DFT results

r2SCAN predicts that tetragonal Ti4GaSb (space group P4/mcc, no. 124) has a formation energy of -0.33 eV per atom. r2SCAN+U predicts that rhombohedral SrUCl6 (space group R-3, no. 148) has a nearest neighbours (U–Cl) of 2.64 Å and a nearest neighbours (Sr–Cl) of 2.91 Å. HSE06 predicts that rhombohedral MgTeF6 (space group R-3, no. 148) has a calculated band gap of 5.72 eV. r2SCAN+U gives monoclinic AgHgNiF6 (space group C2/c, no. 15) an electron effective mass of 2.80 electron masses. r2SCAN+rVV10 with HSE06 band edges gives Ia-3 Dy2O3(110) on P-3m1 Rb2PtC2(10-10) (remark: 4f levels left out) a valence offset (film less substrate) of -2.13 eV and a conduction offset (film less substrate) of 1.88 eV. r2SCAN gives amorphous Fe80P15Si5 (remark: a learned potential made the glass) a density of 7.091 g/cm³, a mean coordination of 12.184, a mean bond length of 2.563 Å and a formation energy of -0.096 eV/atom. r2SCAN+rVV10 gives tetragonal SrAgBi2 (space group P4/nmm, no. 129) an interband ε2 (0.5 eV) of 111, an interband ε2 (0.75 eV) of 51, an interband ε2 (1 eV) of 19, an interband ε2 (1.25 eV) of 7.9, an interband ε2 (1.5 eV) of 4.8 and an interband ε2 (2 eV) of 3.0. r2SCAN+rVV10 with HSE06 band edges predicts that Pnma TiSi(110) on I41/amd TiO2(101) (remark: this method failed a lab check: a barrier's change between two metals on one substrate) has an electron barrier of 0.195 eV and a hole barrier of 3.40 eV. r2SCAN predicts that rhombohedral Li8TaNb7O24 (space group R3, no. 146) (at 300 K) has a cubic forces at classical thermal displacements percent of harmonic of 15 and a four phonon percent of heat carrying phonons scattering of 6. r2SCAN predicts that cubic V6GeP (space group Pm-3, no. 200) has a plasma frequency of 3.26 eV, a rms Fermi velocity of 2.30 ×10⁵ m/s and a resistivity times mean free path of 12.6 ×10⁻¹⁶ Ω m². r2SCAN gives orthorhombic PdSiSe (space group Pca21, no. 29) (on the lattice of PdSiS) a mean distance to the nearest neighbour of 2.326 Å and a mean distance from the Se site to its 4 nearest neighbours of 2.469 Å. r2SCAN predicts that orthorhombic ZnAl2SiN4 (space group Pmn21, no. 31) has an electronic permittivity by r2SCAN of 4.50. r2SCAN+rVV10 shifted to the HSE06 gap gives oxammite ((NH4)2C2O4·H2O) a refractive index at 589 nm (along a) of 1.57, a refractive index at 589 nm (along b) of 1.66 and a refractive index at 589 nm (along c) of 1.47. When it is measured, the refractive index is 1.595 (at 589 nm, greatest principal value) and the refractive index is 1.438 (at 589 nm, least principal value). PBEsol gives monoclinic K4Pb2S2TeSe (space group Pm, no. 6) a volume of 36.9 Å³ per atom. r2SCAN predicts that tetragonal BaZrIr (space group P4/nmm, no. 129) has a calculated band gap with spin-orbit coupling of 0.00 eV. r2SCAN gives cubic MnGa (space group P213, no. 198) (remark: without LO-TO splitting) a highest zone-center phonon of 249 cm⁻¹. r2SCAN predicts that cubic GaN has a specific heat at 300 K of 0.421 J/(g K). r2SCAN+rVV10 gives monoclinic HgSnS (space group P21/m, no. 11) a mean on site force constant (Hg) of 24 N/m, a mean on site force constant (Sn) of 84 N/m and a mean on site force constant (S) of 80 N/m. r2SCAN predicts that trigonal SbAuNiSn (space group P3m1, no. 156) has a phonon-limited resistivity at 300 K of 12.9 μΩ cm. r2SCAN predicts that tetragonal Ca2Au3ZnAl4 (space group P-4m2, no. 115) has an absorption of a small sphere in water (400 to 700 nm) of 25 μm²/μm³ and an absorption of a small sphere in water (700 to 1350 nm) of 4.6 μm²/μm³. r2SCAN predicts that cubic Sr4Ga6O12Se (space group I-43m, no. 217) has a bulk modulus of 81 GPa. HSE06 predicts that a (11-20)-oriented surface of rhombohedral Zn3InGaO6 (space group R3m, no. 160) (Zn3InGaO6 termination above Zn3InGaO6, from the bulk band edges) has a surface ionization energy of 6.85 eV. PBEsol gives Rh4GaAlSn2 (space group Pmmm) a lowest optical phonon at the zone centre (negative if imaginary) of 77.51 cm⁻¹. r2SCAN predicts that triclinic CsAg2HgF8 (space group P-1, no. 2) has a magnetic moment of 0.08 μB per atom.